At the PET-OMAD-S (machine-learned potential) level, gallium(III) arsenide (GaAs) (4 GPa) shows an average linear CTE at room temperature of 4.048 ppm/K, an average Grüneisen parameter at room temperature of 0.566, a Cp at room temperature of 46.30 J/(mol K) and a S at 298.15 K of 66.02 J/(mol K). Experiment gives GaAs (F-43m) at ambient pressure a Grüneisen parameter of 0.75 (high-temperature value, thermal expansion) and a standard entropy of 64.2 J/(mol K) (298.15 K, evaluated compilation). Experiment gives GaAs (zincblende, F-43m) at ambient pressure a linear thermal expansion coefficient of 5.75 10⁻⁶/K (300 K) and a heat capacity of 50.6 J/(mol K) (300 K).

According to PBEsol, harmonic, the praseodymium palladium hydride PrPd2H2 (#191) has a PBEsol vibrational entropy S_vib at 298 K of 137.5 J/(mol K), a PBEsol frequency of the softest cell-doubling mode (negative values denote imaginary modes) of 52 cm⁻¹, a PBEsol wavenumber of the highest mode at q = 0 with no LO-TO correction of 1316 cm⁻¹, an average phonon frequency (PBEsol) of 407 cm⁻¹, a harmonic ZPVE at the GGA-PBEsol level of 75.6 meV atom⁻¹ and an edge ratio ν_high/ν_low of the lowest-frequency vibrational band gap calculated with PBEsol (1 if no gap opens) of 2.12.

According to PET-OMAD-S (machine-learned potential), ruarsite (RuAsS) (P21/c) has a lowest zone-center optical phonon frequency (negative if imaginary) of 133.6 cm⁻¹, an average linear CTE at room temperature of 6.344 ppm/K, an average Grüneisen parameter at room temperature of 1.304, a Cp at room temperature of 66.00 J/(mol K) and a S at 298.15 K of 69.81 J/(mol K).

At the PBEsol+DMFT at 600 K level, YFeI (P-3m1) (double counting: following, kelvin: 600) shows a spectral weight on magnetic ions normalised to the total at the poorer edge of the DMFT energy gap, assigned 0 if there is no gap or a broad band sets it of 0.0 % and an electronic heat capacity coefficient by DMFT of 14.1 mJ/(mol K²).

At the PET-OMAD-S (machine-learned potential) level, zinc blende beryllium telluride (BeTe) shows an average linear CTE at room temperature of 6.987 ppm/K, an average Grüneisen parameter at room temperature of 0.794, a Cp at room temperature of 41.26 J/(mol K) and a S at 298.15 K of 53.28 J/(mol K). Experimentally, BeTe (F-43m) has a linear thermal expansion coefficient of 7.66 10⁻⁶/K (zinc blende, 300 K).

At the a learned potential, quasi-harmonic to first order, at constant pressure, on a structure that the potential relaxed and DFT didn't level, the calcium platinum germanide Ca4Pt7Ge6 (#229) shows a MLIP-predicted specific heat at constant pressure at room temperature of 410 J/(mol K).

At the PBEsol level, zinc blende boron monophosphide (BP) shows an average linear CTE at room temperature of 2.891 ppm/K, an average Grüneisen parameter at room temperature of 0.697, a Cp at room temperature of 29.38 J/(mol K) and a S at 298.15 K of 19.816 J/(mol K). In experiments on it, the linear thermal expansion coefficient is 3.6 10⁻⁶/K (300 K), the heat capacity is 29.6 J/(mol K) (300 K) and the standard entropy is 27 J/(mol K).

According to harmonic phonons (r²SCAN+U, with PBE+U's Born charges), O3-potassium chromite (KCrO2) has a CV at 298 K (harmonic, r²SCAN+U) of 78.4 J/(mol K).

At the PBEsol, harmonic level, cubic rhenium(VI) oxide (ReO3) shows an edge ratio ν_high/ν_low of the lowest-frequency vibrational band gap calculated with PBEsol (1 if no gap opens) of 1.32, a harmonic ZPVE at the GGA-PBEsol level of 78.0 meV atom⁻¹, a PBEsol vibrational entropy S_vib at 298 K of 65.2 J/(mol K) and a harmonic lattice specific heat at 298 K computed with the PBEsol functional of 70.8 J/(mol K). As measured, ReO3 (Pm-3m) has a standard entropy of 69.3 J/(mol K) (298 K) and a heat capacity of 74.4 J/(mol K) (298 K).

According to r²SCAN, harmonic, at constant volume, Ru2SSe4Zn (#29) has a CV(298 K) from r2SCAN harmonic phonons of 182.4 J/(mol K).

According to PBEsol, harmonic, lead dichloride (PbCl2) (#225) has an edge ratio ν_high/ν_low of the lowest-frequency vibrational band gap calculated with PBEsol (1 if no gap opens) of 1, a harmonic ZPVE at the GGA-PBEsol level of 19.9 meV atom⁻¹ and a PBEsol vibrational entropy S_vib at 298 K of 136.8 J/(mol K). In experiments on PbCl2 (orthorhombic, Pnma), the standard entropy is 136 J/(mol K).

At the PET-OMat, harmonic (on a structure that the potential relaxed and DFT didn't) level, the aluminum chromium oxide Al3CrO6 (#146) shows a first phononic band gap edge ratio from a machine-learned interatomic potential (upper/lower, 1 when there is no gap) of 1, a MLIP zero-point energy E_ZPE of 84.8 meV atom⁻¹, a vibrational contribution to the entropy at T = 298 K (ML potential) of 118 J/(mol K) and a MLIP harmonic CV(298 K) of 168 J/(mol K).

At the self-consistent phonons (a learned potential corrected by PBEsol, on DFT's structure as the potential relaxed it when warm) level, ThAu2In (Fm-3m) (temperature: 300) shows a vibrational entropy at 300 K by SCPH in a potential corrected to PBEsol of 205.2 J/(mol K) and a dynamical stabilization temperature (SCPH, PBEsol-corrected potential) of 0.0 K.

According to PBEsol, quasi-harmonic to first order, at constant pressure, with the electrons' part, if any, the yttrium zinc aluminum phosphide YZn2Al6P8 (#156) has a constant-pressure heat capacity at room temperature calculated with PBEsol of 366 J/(mol K).

At the PBEsol level, Hf3TiN4 (P4/mmm) shows a S at 298.15 K of 167.04 J/(mol K).

According to a learned potential, quasi-harmonic to first order, at constant pressure, on a structure that the potential relaxed and DFT didn't, Y3Os intermetallic (#62) has a MLIP-predicted specific heat at constant pressure at room temperature of 97.6 J/(mol K).

According to PET-MAD, harmonic (on a structure that the potential relaxed and DFT didn't), the potassium barium sulfide K2Ba3S6 (#25) has a first phononic band gap edge ratio from a machine-learned interatomic potential (upper/lower, 1 when there is no gap) of 1.93, a MLIP zero-point energy E_ZPE of 27.8 meV atom⁻¹, a vibrational contribution to the entropy at T = 298 K (ML potential) of 414 J/(mol K) and a MLIP harmonic CV(298 K) of 260 J/(mol K).

At the PBEsol level, 2H-zinc(II) sulfide (ZnS) (input structure: wurtzite (B4)) shows a lowest zone-center optical phonon frequency (negative if imaginary) of 69.07 cm⁻¹, an average linear CTE at room temperature of 6.459 ppm/K, a basal-plane linear expansion coefficient α⊥ at room temperature of 6.770 ppm/K, a c-axis coefficient of thermal expansion (CTE) at room temperature of 5.836 ppm/K, an average Grüneisen parameter at room temperature of 0.787 and a Cp at room temperature of 45.20 J/(mol K). In experiments on it, the linear thermal expansion coefficient is 6.2 10⁻⁶/K (wurtzite 2H, 298 K, average coefficient). In experiments on ZnS (phase not stated), the Grüneisen parameter is 0.63 (298 K) and the heat capacity is 46.02 J/(mol K) (298 K).

At the PET-OMAD-S (machine-learned potential) level, Rb3KBr4 (Pm-3m) shows an average linear CTE at room temperature of 43.32 ppm/K, an average Grüneisen parameter at room temperature of 1.745, a Cp at room temperature of 210.88 J/(mol K) and a S at 298.15 K of 426.96 J/(mol K).

At the r²SCAN, harmonic level, perovskite H3PdSr shows an ω_upper/ω_lower of the lowest phonon gap (r2SCAN, 1 if none) of 1.72, a r2SCAN zero-point vibrational energy of 100.9 meV atom⁻¹ and a harmonic vibrational entropy at 298 K from r2SCAN of 88.5 J/(mol K).

According to a learned potential, harmonic, at constant volume, on a structure that the potential relaxed and DFT didn't, potassium tetraselenotungstate (K2WSe4) (#62) (element: K) has a MLIP harmonic CV(298 K) of 166.6 J/(mol K).

At the PBEsol, harmonic, at constant volume level, NaBi (P4/mmm) shows a harmonic lattice specific heat at 298 K computed with the PBEsol functional of 48.8 J/(mol K).

At the a learned potential, harmonic, at constant volume, on a structure that the potential relaxed and DFT didn't level, YNiIr3Pt (P-6m2) (element: Y) shows a MLIP harmonic CV(298 K) of 143.4 J/(mol K).

At the PBEsol, quasi-harmonic to first order, at constant pressure, with the electrons' part, if any level, the barium aluminum sulfide Ba2Al6S11 (#1) shows a constant-pressure heat capacity at room temperature calculated with PBEsol of 412 J/(mol K).

According to PBEsol, quasi-harmonic to first order, at constant pressure, rubidium hexaboride (RbB6) (#221) has a constant-pressure heat capacity at room temperature calculated with PBEsol of 107.8 J/(mol K).

According to a learned potential, harmonic, at constant volume, on a structure that the potential relaxed and DFT didn't, NiCoF4 (Cmmm) has a MLIP harmonic CV(298 K) of 125.4 J/(mol K).

At the a learned potential, harmonic, on a structure that the potential relaxed and DFT didn't level, the silver tantalum vanadium oxide Ag2TaVO6 (#4) shows a first phononic band gap edge ratio from a machine-learned interatomic potential (upper/lower, 1 when there is no gap) of 1.03, a MLIP zero-point energy E_ZPE of 60.0 meV atom⁻¹ and a vibrational contribution to the entropy at T = 298 K (ML potential) of 243 J/(mol K).

According to PBEsol, indium sulphide (In2S3) (#9) has a lowest zone-center optical phonon frequency (negative if imaginary) of 47.01 cm⁻¹, an average linear CTE at room temperature of 8.002 ppm/K, an average Grüneisen parameter at room temperature of 0.347, a Cp at room temperature of 114.90 J/(mol K) and a S at 298.15 K of 167.55 J/(mol K). In the lab, In2S3 (I41/amd) shows a heat capacity of 118 J/(mol K) (298.15 K) and a standard entropy of 163.6 J/(mol K) (298.15 K). In the lab, In2S3 (tetragonal beta, ordered-vacancy defect spinel, I41/amd) shows a linear thermal expansion coefficient of 6.7 10⁻⁶/K (along c, 309 to 704 K, temperature-dependent synchrotron powder XRD).

According to PET-OMAD-S (machine-learned potential), beta-cobalt monoaluminide (CoAl) (9 GPa) has an average linear CTE at room temperature of 8.182 ppm/K, an average Grüneisen parameter at room temperature of 1.671, a Cp at room temperature of 42.34 J/(mol K) and a S at 298.15 K of 38.74 J/(mol K). In experiments on CoAl (cubic, Pm-3m) at ambient pressure, the standard entropy is 54.4 J/(mol K) (298 K).

At the r²SCAN, quasi-harmonic to first order, at constant pressure, with the electrons' part, if any level, WReAl intermetallic (#129) shows a heat capacity at constant pressure at room temperature (r2SCAN) of 68.7 J/(mol K).

According to PET-MAD, harmonic (on a structure that the potential relaxed and DFT didn't), BiIr2S2Sb (#4) has a first phononic band gap edge ratio from a machine-learned interatomic potential (upper/lower, 1 when there is no gap) of 1.07, a MLIP zero-point energy E_ZPE of 36.0 meV atom⁻¹, a vibrational contribution to the entropy at T = 298 K (ML potential) of 183.6 J/(mol K) and a MLIP harmonic CV(298 K) of 137.4 J/(mol K).

According to r²SCAN, harmonic, La2Ni2Sn intermetallic (#71) has an ω_upper/ω_lower of the lowest phonon gap (r2SCAN, 1 if none) of 1, a r2SCAN zero-point vibrational energy of 18.6 meV atom⁻¹ and a harmonic vibrational entropy at 298 K from r2SCAN of 225.5 J/(mol K).